Simulation summary

crystal & symmetry & system & measured & functional & remark & result \\
\hline
HfPtAu & #107 & - & - & r2SCAN & - & energy above hull 6 meV/atom; cohesive energy 6.13 eV/atom; states at Fermi level 0.31 per eV per atom; unenhanced Sommerfeld coefficient 2.22 mJ/(mol K²); density 17.85 g/cm³; formation energy with spin-orbit coupling -0.973 eV/atom \\
La2B3C2 & #65 & - & - & r2SCAN & - & energy above hull 45 meV/atom; cohesive energy 6.43 eV/atom; states at Fermi level 0.35 per eV per atom; unenhanced Sommerfeld coefficient 5.74 mJ/(mol K²); density 5.63 g/cm³ \\
AuCoSe2 & P63/mmc & on the lattice of AuCoS2 & - & PBEsol+DMFT & - & electronic heat capacity coefficient γ 2.444 mJ/(mol K²) \\
PdAl2 with bismuth occupying 7 out of 14 aluminum sites & - & - & - & r2SCAN & it fails the test of stability & volume change on forming from the elements -1.44 %; heat of formation -0.3522 eV/atom; energy above competing phases 0.2702 eV/atom \\
MgPt2Sn2 & #12 & - & - & r2SCAN & - & energy above hull 232 meV/atom; cohesive energy 4.37 eV/atom; states at Fermi level 0.25 per eV per atom; unenhanced Sommerfeld coefficient 3.00 mJ/(mol K²); density 9.86 g/cm³; formation energy with spin-orbit coupling -0.417 eV/atom \\
V2Ga & #139 & - & - & PBEsol+DMFT & - & electronic heat capacity coefficient γ 8.454 mJ/(mol K²) \\
CaIrSi3 & #107 & - & Sommerfeld coefficient = 6.6 mJ/(mol K²) (from 0.35 to 5 K, by heat capacity, on single crystals), electron–phonon coupling constant = 0.56 (noncentrosymmetric tetragonal, CeIrSi3 structure type, single crystal, by McMillan's formula, specific heat with McMillan inversion), superconducting temperature = 3.6 K (from the specific heat's onset, on a multiphase polycrystal) & Eliashberg theory (on r2SCAN's linear response, with PBEsol's spin-orbit correction) & - & Sommerfeld coefficient γ in r2SCAN, with any correction for spin-orbit coupling 7.16 mJ/(mol K²); superconducting temperature by anisotropic Eliashberg theory in r2SCAN, with any correction for spin-orbit coupling 4.0 K; electron-phonon coupling λ 0.62; superconducting temperature by isotropic Eliashberg theory 3.7 K; spread of the superconducting gap over the Fermi surface in r2SCAN, with any correction for spin-orbit coupling 41 %; London penetration depth without defects in r2SCAN, with any correction for spin-orbit coupling 58 nm \\
CoPdSb2 & #164 & - & - & r2SCAN & - & energy above hull 42 meV/atom; cohesive energy 3.70 eV/atom; states at Fermi level 0.47 per eV per atom; unenhanced Sommerfeld coefficient 4.44 mJ/(mol K²); density 9.16 g/cm³; formation energy with spin-orbit coupling -0.215 eV/atom \\
CoPd2Pt6 & #187 & - & - & r2SCAN & - & energy above hull 73 meV/atom; cohesive energy 5.24 eV/atom; states at Fermi level 1.11 per eV per atom; unenhanced Sommerfeld coefficient 23.49 mJ/(mol K²); density 17.74 g/cm³; formation energy with spin-orbit coupling -0.012 eV/atom \\
Sb34Te34Ge32 glass & - & - & - & r2SCAN+rVV10 & a learned potential made the glass & vibrational entropy at 300 K 5.50 k_B per atom; zero-point energy 21.0 meV/atom \\
MnAu2 & #62 & - & MnAu2 (body-centred tetragonal, I4/mmm): density = 15.33 g/cm³ (powder, Debye-Scherrer X-ray diffraction) & r2SCAN & - & energy above hull 50 meV/atom; cohesive energy 3.61 eV/atom; states at Fermi level 0.36 per eV per atom; unenhanced Sommerfeld coefficient 2.52 mJ/(mol K²); density 14.77 g/cm³; formation energy with spin-orbit coupling -0.264 eV/atom \\
LaScGa2 & Amm2 & - & - & r2SCAN & - & energy above hull 81 meV/atom; cohesive energy 4.03 eV/atom; states at Fermi level 0.63 per eV per atom; unenhanced Sommerfeld coefficient 5.92 mJ/(mol K²); density 5.48 g/cm³ \\
IrAu2Sn6 & #71 & - & - & r2SCAN & - & energy above hull 45 meV/atom; cohesive energy 3.84 eV/atom; states at Fermi level 0.44 per eV per atom; unenhanced Sommerfeld coefficient 9.27 mJ/(mol K²); density 10.04 g/cm³; formation energy with spin-orbit coupling -0.124 eV/atom \\
La5ZnSi3 & #189 & - & - & r2SCAN & - & energy above hull 102 meV/atom; cohesive energy 4.47 eV/atom; states at Fermi level 0.71 per eV per atom; unenhanced Sommerfeld coefficient 15.12 mJ/(mol K²); density 5.65 g/cm³ \\
ScCoNi & Imma & - & - & r2SCAN & - & energy above hull 35 meV/atom; cohesive energy 4.82 eV/atom; states at Fermi level 0.72 per eV per atom; unenhanced Sommerfeld coefficient 5.13 mJ/(mol K²); density 6.66 g/cm³ \\
stannite Cu2HgSiTe4 & - & - & - & PET-OMAD-S (machine-learned potential) & - & lowest optical phonon at the zone centre (negative if imaginary) 31.27 cm⁻¹; mean linear thermal expansion coefficient at 300 K 7.096 10⁻⁶/K; mean Grüneisen parameter at 300 K 0.796; heat capacity at constant pressure at 300 K 191.36 J/(mol K); entropy at 298.15 K 342.88 J/(mol K) \\
La4MgCo & #216 & - & - & r2SCAN & - & energy above hull 19 meV/atom; cohesive energy 3.75 eV/atom; states at Fermi level 0.93 per eV per atom; unenhanced Sommerfeld coefficient 13.20 mJ/(mol K²); density 5.95 g/cm³ \\
Ba3Sb2O7 & I4/mmm & - & - & r2SCAN & - & energy above hull 119 meV/atom; cohesive energy 4.88 eV/atom; states at Fermi level 0.14 per eV per atom; unenhanced Sommerfeld coefficient 3.8 mJ/(mol K²); density 6.46 g/cm³; formation energy with spin-orbit coupling -2.281 eV/atom \\
NiGa5-based alloy with site fractions of 1/4 Pt on the Ni sublattice and 10/20 Al on the Ga sublattice & - & - & - & r2SCAN & - & volume change on forming from the elements -4.55 %; heat of formation -0.2699 eV/atom; energy above competing phases 0.0568 eV/atom \\
HfZnGa6 & #123 & - & - & r2SCAN & - & energy above hull 116 meV/atom; cohesive energy 3.20 eV/atom; states at Fermi level 0.36 per eV per atom; unenhanced Sommerfeld coefficient 6.88 mJ/(mol K²); density 8.21 g/cm³; formation energy with spin-orbit coupling -0.094 eV/atom \\
YB4 & P4/mbm & - & - & r2SCAN & - & vibrational entropy (50 K) 2.0 J/(mol K); vibrational entropy (100 K) 11.5 J/(mol K); vibrational entropy (200 K) 34.5 J/(mol K); vibrational entropy (298 K) 58.5 J/(mol K); vibrational entropy (600 K) 121.0 J/(mol K); vibrational entropy (1000 K) 177.5 J/(mol K) \\
RhNi2Cu5 & #12 & - & - & PBEsol+DMFT & - & electronic heat capacity coefficient γ 28.072 mJ/(mol K²) \\
La2Ni3AuGa4 & #115 & - & - & r2SCAN & - & energy above hull 59 meV/atom; cohesive energy 4.25 eV/atom; states at Fermi level 0.72 per eV per atom; unenhanced Sommerfeld coefficient 17.0 mJ/(mol K²); density 8.48 g/cm³; formation energy with spin-orbit coupling -0.602 eV/atom \\
LaMgNiCd & #36 & - & - & r2SCAN & - & energy above hull 4 meV/atom; cohesive energy 3.15 eV/atom; states at Fermi level 0.53 per eV per atom; unenhanced Sommerfeld coefficient 5.04 mJ/(mol K²); density 6.37 g/cm³ \\
ordered Mg0.75Cd0.25As2 & #21 & - & - & PET-OMAD-S (machine-learned potential) & - & mean linear thermal expansion coefficient at 300 K 8.236 10⁻⁶/K; mean Grüneisen parameter at 300 K 0.561; heat capacity at constant pressure at 300 K 70.68 J/(mol K); entropy at 298.15 K 108.99 J/(mol K) \\
Ba2Pt3ZnSn4 & #115 & - & - & r2SCAN & - & energy above hull 16 meV/atom; cohesive energy 4.33 eV/atom; states at Fermi level 0.45 per eV per atom; unenhanced Sommerfeld coefficient 10.5 mJ/(mol K²); density 9.52 g/cm³; formation energy with spin-orbit coupling -0.749 eV/atom \\
Hf3Zr3CoGa2 & P-62m & - & - & r2SCAN & - & energy above hull 62 meV/atom; cohesive energy 5.55 eV/atom; states at Fermi level 0.92 per eV per atom; unenhanced Sommerfeld coefficient 19.53 mJ/(mol K²); density 9.58 g/cm³; formation energy with spin-orbit coupling -0.376 eV/atom \\
α-FeO(OH) & - & - & heat capacity = 74.32 J/(mol K) (goethite) & r2SCAN+U & - & isochoric heat capacity (50 K) 4.8 J/(mol K); isochoric heat capacity (100 K) 19.6 J/(mol K); isochoric heat capacity (200 K) 46.4 J/(mol K); isochoric heat capacity (298 K) 62.0 J/(mol K); isochoric heat capacity (600 K) 81.2 J/(mol K); isochoric heat capacity (1000 K) 88.8 J/(mol K) \\
Ag6SbF12 & R-3 & - & - & r2SCAN & - & energy above hull 34 meV/atom; cohesive energy 3.20 eV/atom; states at Fermi level 0.35 per eV per atom; unenhanced Sommerfeld coefficient 15.6 mJ/(mol K²); density 5.51 g/cm³; formation energy with spin-orbit coupling -1.600 eV/atom \\
Y2Co2CIn2 & #12 & - & - & PBEsol+DMFT & - & electronic heat capacity coefficient γ 12.614 mJ/(mol K²) \\
Sm2US5 & #62 & - & - & r2SCAN & - & vibrational entropy (50 K) 28.0 J/(mol K); vibrational entropy (100 K) 87.2 J/(mol K); vibrational entropy (200 K) 188.8 J/(mol K); vibrational entropy (298 K) 260.0 J/(mol K); vibrational entropy (600 K) 394.4 J/(mol K); vibrational entropy (1000 K) 495.2 J/(mol K) \\
BaIr2GaSi & #129 & - & - & r2SCAN & - & energy above hull 115 meV/atom; cohesive energy 5.45 eV/atom; states at Fermi level 0.33 per eV per atom; unenhanced Sommerfeld coefficient 3.90 mJ/(mol K²); density 10.74 g/cm³; formation energy with spin-orbit coupling -0.665 eV/atom \\